Calculated properties

[r2SCAN+rVV10 with HSE06 band edges] P63/mmc Ru(10-10) on P213 FeSi(100) (remark: this method failed a lab check: a barrier's change between two metals on one substrate): n-type Schottky barrier height = 0.797 eV, p-type Schottky barrier height = 0.658 eV
[rev-vdW-DF2] NaCl·H2O (Pmma): calculated band gap E_g = 4.9 eV
[GW (G0W0 from r2SCAN)] hexagonal perovskite Nb4Ba5O15: calculated E_g (direct) = 4.50 eV, Z_VBM = 0.75, QP renormalization factor Z_CBM = 0.79, calculated energy gap including spin-orbit interaction = 4.48 eV, calculated minimum direct band gap with spin-orbit coupling = 4.48 eV; vs experiment: smallest direct gap 3.9 eV (powder, diffuse reflectance), band gap 3.85 eV (layered perovskite)
[r2SCAN+U+rVV10] CsCrCl3 (C2/c): Cs 5p electron count per atom (filled states) = 6.0, occupied Cs 5p band center relative to the valence band maximum = -8.15 eV, Cr 3d electron count per atom (filled states) = 4.6, occupied Cr 3d band center relative to the valence band maximum = -2.08 eV, Cl 3p electron count per atom (filled states) = 5.6, occupied Cl 3p band center relative to the valence band maximum = -3.73 eV
[r2SCAN with HSE06 band edges] NiSi2 on Si(110), with segregated Se (remark: this method failed its lab check): n-type Schottky barrier height = 0.27 eV, p-type Schottky barrier height = 0.85 eV
[r2SCAN and r2SCAN+rVV10] Zn2CdMg2Te5 (I-4m2) (remark: signs depend on the cell's orientation): r13^el = 2.97 pm/V, r51^el = 3.06 pm/V
[r2SCAN and r2SCAN+rVV10] CuLaSrTeS2 (Cmcm): highest LO frequency of the IR-active modes = 290 cm^-1
[HSE06+SOC] BeAs2 (P2_1/c), p-type transport: Seebeck coefficient (1e+18 cm⁻³ doping, 600 K) = 569 μV/K, Seebeck coefficient (1e+19 cm⁻³ doping, 600 K) = 372 μV/K, Seebeck coefficient (1e+20 cm⁻³ doping, 600 K) = 182 μV/K, Seebeck coefficient (1e+21 cm⁻³ doping, 600 K) = 55 μV/K
[r2SCAN+SOC] enargite-type Cu3PSe4, p-type transport (remark: The undoped crystal's own electrons and holes change the coefficient by 10 μV/K or more up to 10¹⁹ per cm³ at 600 K and up to 10²⁰ at 900 K, and the second set's often at heavier doping and lower temperature too. Those values, of which some even have their sign reversed, hang on the gap, and on giving electrons and holes the same relaxation time. r2SCAN usually makes a gap too narrow. HSE06 gives these bands a gap of 1.02 eV): maximum S²σ/τ at 300 K = 7.0 ×10¹⁰ W/(m K² s), maximum S²σ/τ at 600 K = 23 ×10¹⁰ W/(m K² s), maximum S²σ/τ at 900 K = 41 ×10¹⁰ W/(m K² s)
[r2SCAN] PrVO4 (I41/amd): energy separation ΔE to the next valence band = 0.00 eV
[r2SCAN] Ta4CoNi (I422): Ta 5d electron count per atom (filled states) = 4.0, normalized first moment of the occupied Ta 5d projected density of states about E_F = -2.26 eV, Co 3d electron count per atom (filled states) = 7.8, normalized first moment of the occupied Co 3d projected density of states about E_F = -2.22 eV, Ni 3d electron count per atom (filled states) = 8.7, normalized first moment of the occupied Ni 3d projected density of states about E_F = -2.89 eV
[rSCAN] ordered Sn0.5Ge0.5O2 (I-4m2): atomic volume = 12 Å3/atom
[r2SCAN+rVV10] P4/nmm NdSF(001) on P4/nmm WO3(001): work of separation W_sep = 0.496 J m-2, shortest nearest-neighbour distance across the interface = 2.51 Å, interface dipole Δ = 0.563 eV
[r2SCAN+rVV10 and r2SCAN] LaNaSe2 (R-3m): electron Fröhlich parameter α_e = 2.00, E_b (electron polaron) = 54 meV, conduction-band polaron mass = 0.89 m0, Fröhlich coupling constant α for holes = 3.11, polaron binding energy E_p (holes) = 86 meV, polaron effective mass m_p* (holes) = 3.2 m0
[r2SCAN] PdCoZr2 (Amm2): heat of formation = -0.4 eV atom⁻¹
[r2SCAN] La2H4S (R-3m): frequency of the highest phonon mode = 1222 cm^-1, maximum longitudinal phonon frequency at the Gamma point = 1222 cm^-1, phonon band centre = 567 cm^-1, Debye temp. (from avg. phonon frequency) = 1088 K, width of the widest forbidden frequency range between phonon bands = 84 cm^-1, ZPE = 105.5 meV/atom
[r2SCAN+rVV10] Tl6Hg (R-3): net magnetic moment μ = 0.0 μ_B/atom
[r2SCAN] Ti3Ba2O8 (C2/m): convex hull distance ΔE_hull = 77 meV/atom, cohesive energy per atom = 6.47 eV atom⁻¹, crystal density = 4.83 g/cm^3; vs experiment: Ti3Ba2O8 (phase not stated): density 5.91 g/cm³
[HSE06] Sc2Se (P6_3/mmc): calculated band gap E_g = 0.0 eV
[HSE06+SOC] AgTlSe (Pnma), conduction-band electrons: Seebeck coefficient (1e+18 cm⁻³ doping, 300 K) = -402 μV/K, Seebeck coefficient (1e+19 cm⁻³ doping, 300 K) = -218 μV/K, Seebeck coefficient (1e+20 cm⁻³ doping, 300 K) = -91 μV/K, Seebeck coefficient (1e+21 cm⁻³ doping, 300 K) = -40 μV/K
[r2SCAN] CaTe (P63/mmc): mean phonon thermal conductivity κ_ph at a temperature of 300 K = 7.473 W m⁻¹ K⁻¹, lattice thermal conductivity perpendicular to the c axis at 300 K = 4.798 W m⁻¹ K⁻¹, c-axis lattice thermal conductivity at 300 K = 12.82 W m⁻¹ K⁻¹, mean κ_lat of the monoisotopic crystal at T = 300 K = 7.675 W m⁻¹ K⁻¹
[r2SCAN with HSE06 band edges] Bi3In4S10 (P-1), In vacancy, site 2i at 0.13 0.88 0.06, in the growth that favours it most (remark: further charges may be stable): ΔE_f(q = +3) with the Fermi energy at the VBM = 0.77 eV, ΔE_f(q = +2) with the Fermi energy at the VBM = 1.44 eV, ΔE_f(q = +1) with the Fermi energy at the VBM = 1.58 eV, ΔE_f(q = 0) with the Fermi energy at the VBM = 2.43 eV, ΔE_f(q = -1) with the Fermi energy at the VBM = 2.63 eV
[r2SCAN] GaCuSrF6 (C2) (remark: without LO-TO splitting): top zone-centre optical mode = 537 cm^-1
[HSE06+SOC] GaN/AlGaN (37.5% Al) grown on GaN(10−10) (remark: this method failed a lab check: barrier for holes): valence band offset of GaN with respect to Al0.375Ga0.625N = 0.232 eV